Computed values

Crystal  Space group  System  experiment  Functional  Remark  Result
BaSr₂FeO₅  Immm  -  -  r2SCAN+U  -  site moments (Fe) 3.52 μB
MgCu₄ZnAl₂  P4/mmm  -  -  DFT (r2SCAN)  -  permittivity at 633 nm (ε1) 0.54; permittivity at 633 nm (ε2) 29
RhZn₅  Cmmm  -  -  DFT (r2SCAN)  -  elastic constant (C44) 79.7 GPa; elastic constant (C55) 82.3 GPa; elastic constant (C66) 49.5 GPa
ZnMnGa4S8  P-4  at 600 K  -  DFT (r2SCAN)  -  lattice thermal conductivity (a) 4.7 W/(m K); lattice thermal conductivity (b) 4.7 W/(m K); lattice thermal conductivity (c) 6.4 W/(m K)
SrNiPdO₄  Imma  -  -  r2SCAN+U  -  mean spins with what they induce (Ni) 2 μB
MgYPt₄  F4̄3m  -  -  hybrid DFT (HSE06)  -  lowest optical phonon at the zone centre (negative if imaginary) 10.14 cm⁻¹
La₅Sc₄Ga₄  I4/m  -  -  DFT (r2SCAN)  -  field gradient Vzz (Sc) 2.07 ×10²¹ V/m²; field gradient's asymmetry (Sc) 0.42; quadrupole coupling size (Sc) 11.0 MHz; highest NQR line (Sc) 2.32 MHz; field gradient Vzz (Ga) 3.58 ×10²¹ V/m²; field gradient's asymmetry (Ga) 0.15
MgRuTeO₆  P4₂nm  -  -  DFT (r2SCAN)  -  distance to the next valence band of its spin 0.07 eV
ordered ZnS₀.₂₅Se₀.₇₅  P3m1  neutral Zn antisite on the S site (Zn_S), 32-atom supercell, referenced to the pure elements  -  hybrid DFT (HSE06)  doubtful: it includes the strain energy of another functional's geometry  formation energy 5.20 eV
In₄PN₃  Cm  -  -  DFT (r2SCAN)  -  density 6.195 g/cm³; mean distance to the nearest neighbour 2.221 Å; lattice constant a 13.62 Å; lattice constant b 3.695 Å; lattice constant c 6.392 Å; β of the conventional cell 117.4 °
boron monoselenide  Fmm2  sheet, 3 monolayers  -  r2SCAN+D3(BJ)  -  cleavage energy 0.29 J/m2
VRh  P2/m  (001) in-plane biaxial strain of +2%  unstrained VRh (P4/mmm): volume 13.58 Å³/atom (diffraction)  optB88-vdW  -  volume 13.9 Å³/atom
HfTi₂B₄  Immm  vanadium substituting for Ti, on 1 of 10 sublattice sites  -  DFT-PBEsol  -  density of states within about 0.4 eV of the Fermi level 0.333 states/eV per atom
Fe₅ZnGa₂  I4/mmm  -  -  DFT (r2SCAN)  -  absorption of a small sphere in water (400 to 700 nm) 19 μm²/μm³; absorption of a small sphere in water (700 to 1350 nm) 4.9 μm²/μm³
CaMg₂Ni₉  R3̄m  -  -  DFT (r2SCAN)  -  bulk modulus 137 GPa
AgPtF₅  C2/c  -  -  DFT (r2SCAN)  -  strongest infrared line 560 cm-1; strongest infrared line's intensity 325 km/mol; total infrared intensity 1162 km/mol; highest polar longitudinal frequency 601 cm-1